Calculated properties

CaPdP₂O₇ (Imma), T = 300 K by r²SCAN => wavenumber below which modes carry 50% of the heat in a polycrystal with 100 nm grains 78 1/cm, wavenumber below which modes carry 90% of the heat in a polycrystal with 100 nm grains 239 1/cm
Mg2IrGa3 (P63/mmc) by r²SCAN => Ga NQCC (absolute value) 32.1 MHz, frequency of the uppermost Ga NQR line 17.3 MHz
CH₃O₇PrS (P4₃) by r²SCAN+rVV10 shifted to the HSE06 gap => refractive index perpendicular to the c axis at 589 nm 1.68, refractive index along the c axis at 589 nm 1.66
orthorhombic Zr₃AlN(001) on a hexagonal CaP(101̄0) substrate by r²SCAN+rVV10 => minimum distance across the interface d_min 2.40 angstrom, interfacial dipole 1.45 eV
Hf-In-Sn compound Hf₄InSn (Cmmm) by r²SCAN => calculated energy gap including spin-orbit interaction 0.00 eV
CuInSnSe₄ (copper indium tin selenide) (Imma) by r²SCAN+rVV10 => ΔH_f -0.49 eV per atom
barentsite (Na₇Al(CO₃)₂(HCO₃)₂F₄) by r²SCAN => incompressibility 54 GPa
CaY₂P (calcium yttrium phosphide) (R3̄m) by LDA => DOS near E_F (about ±0.2 eV) 1.137 states/eV per atom, average Fermi velocity 2.072 10⁵ m/s
Y-Pt-Ga compound YPtGa₂ (Cmcm) by r²SCAN => bulk resistivity times mean free path along the axis where the product is largest 20.8 ×10⁻¹⁶ Ω m²
In₃YSb₂S₆ (Cm) by HSE06 => minimum optical phonon frequency ω_min at the Γ point (imaginary modes negative) 31.04 1/cm
MgSnP₂O₇ (P1̄) by r²SCAN => m*_h (16° off [110]) 3.0 m_0, m*_h (9° off [11̄1]) 9.6 m_0, m*_h (16° off [11̄1̄]) 21 m_0
Mg₆NiFeO₈ (magnesium nickel iron oxide) (Pmmm) by r²SCAN+U => ΔE to next VB (same spin) 0.84 eV
C₁₂H₁₄Cl₂N₂ (Pnnm) by r²SCAN+rVV10 shifted to the HSE06 gap => direct optical absorption onset E_onset at 1 μm⁻¹ 2.94 eV, calculated absorption onset relative to the band gap 0.02 eV, direct optical absorption onset E_onset at 10 μm⁻¹ 3.05 eV, direct optical absorption coefficient α at λ = 589 nm 0.00 per μm, ideal solar conversion efficiency of a 0.5 micron thick PV cell without phonon-assisted absorption 4.1 %
Ni3Sn (Pmmn) by MACE-MPA-0 (machine-learned potential) => volume 12.9 Å³ per atom [measured: Ni3Sn (Fm-3m): volume = 13.37 Å³/atom (diffraction)]
CeNdO₂Br₂ (P4mm) by r²SCAN+rVV10 => total magnetic moment without the Nd 4f contribution 1 μB per formula unit, μ_0M excluding Nd 4f moments 0.095 T
Cs2CeNp3O12 (R-3m) by r²SCAN+U => nearest-neighbour bond length d(Np–O) 1.98 angstrom, nearest-neighbour bond length d(Ce–O) 2.24 angstrom, nearest-neighbour bond length d(Cs–O) 3.44 angstrom
V₂O₃F (C2) by r²SCAN+U => E_VBM − E_VBM(opposite spin) 1.81 eV, conduction band edge splitting ΔE_c between spin channels 1.23 eV
Zr-Ta-Mo compound ZrTa₂Mo (Immm) by r²SCAN => interband imaginary permittivity ε″ at 3 eV 19, interband imaginary permittivity ε″ at 5 eV 15
Ti12AlSi5C6 (P-62m) by r²SCAN => DOS near E_F (about ±0.4 eV) 0.365 states/eV per atom
diamond(001) with a Re₃B overlayer by r²SCAN => interfacial energy σ 4.33 J/m2
Mg-Ga-Sn compound Mg₆Ga₅Sn (Immm) by r²SCAN => optical absorption per unit volume of a small spherical particle in water between 400 and 700 nm 8.2 μm²/μm³, optical absorption per unit volume of a small spherical particle in water between 700 and 1350 nm 3.0 μm²/μm³
Hf₂ON₂ (P1) by r²SCAN => electron polaron coupling constant α 1.25, electron polaron binding energy 99 meV, polaron effective mass m*_p (electron) 0.85 m_0, Frohlich coupling strength for holes 3.16, polaronic binding energy of a hole 255 meV
MgZn2-type HfFe₂, scandium dopant on a hafnium site, 1 of 12 replaced by PBEsol+DMFT => largest local d moment surviving at long times in the paramagnet 0.751 μ_B, maximum equal-time d-shell moment 1.938 μ_B
barium triselenide (P4̄2₁m) by r²SCAN+rVV10 and r²SCAN (remark: signs depend on the cell's orientation) => piezoelectric coefficient d14 -6.2 pC/N, piezoelectric coefficient d36 -7.1 pC/N
Co4Ni3 (R-3m), (10-17) surface by r²SCAN+rVV10 => WF 5.07 eV
potassium lanthanum sulfide (R3̄m), magnesium dopant on a lanthanum site, defect formation energy minimized over growth conditions by r²SCAN+rVV10 with HSE06 band edges => formation energy E_f of the defect with charge +3 for a Fermi level at the top of the valence band -0.69 eV, formation energy E_f of the defect with charge +2 for a Fermi level at the top of the valence band 0.12 eV, formation energy E_f of the defect with charge +1 for a Fermi level at the top of the valence band 0.60 eV, formation energy E_f of the defect with charge 0 for a Fermi level at the top of the valence band 1.52 eV, formation energy E_f of the defect with charge -1 for a Fermi level at the top of the valence band 2.52 eV
ferrous sulphite (Pnma) by r²SCAN+U and HSE06 => ε(0) 9.4
CsCeThTe₆ (cesium cerium thorium telluride) (Amm2) by r²SCAN+rVV10 => magnetic moment per atom 0.06 μB per atom
AgV2AsO8 (P-3m1) by r²SCAN shifted to the HSE06 gap => static index of refraction (electronic only) 2.01, electronic dielectric constant 4.05, refractive index at 589 nm 2.07, optical birefringence (λ → ∞) 0.099, double refraction for 589 nm light 0.098, Abbe value 22
Zr2FeIr (P4/mmm) by r²SCAN => magnetic moment on the zirconium atom -0.27 μ_B, magnetic moment on the iron atom 1.82 μ_B, magnetic moment on the iridium atom 0.17 μ_B
CaSn₂Te₃ (calcium tin telluride) (P3̄m1) by r²SCAN with spin–orbit coupling => spin splitting of the valence band 0.00 meV, valence-band spin-splitting constant 0.00 eV Å, conduction-band split-off energy 0.43 eV, magnitude of the conduction-band spin splitting 0.00 meV, conduction band spin splitting parameter α_c 0.00 eV Å
NaAcCd2O4 (I4/mmm) by r²SCAN => volume 14.7 Å³ per atom